DFT results

With LDA, we obtain for a film, in (110) orientation, of Cd2Se3Zn (thickness ≈ 8 Å, indexed as {21-30} in the underlying hexagonal cell, S substituted for the outermost Se) an E_vac − E_VBM of 6.12 eV.
Calculations on lanthanum fluoride(10-10) surface (#165) (F termination above LaF, F and F, from the bulk band edges) with r²SCAN yield an E_vac − E_VBM of 8.11 eV. As measured, LaF3 (P-3c1) has a surface ionisation energy of 11.7 eV (film, ultraviolet photoemission threshold).